Simulation summary

## barium hypomanganate (Ba3Mn2O8) (R-3m)
derived from a Pourbaix diagram (r²SCAN+U, with tabulated energies of ions and oxides) results
largest thermodynamic driving force for aqueous decomposition at pH 14 over the 0.6 to 1.5 V potential window, normalized per Mn atom: 1.47 eV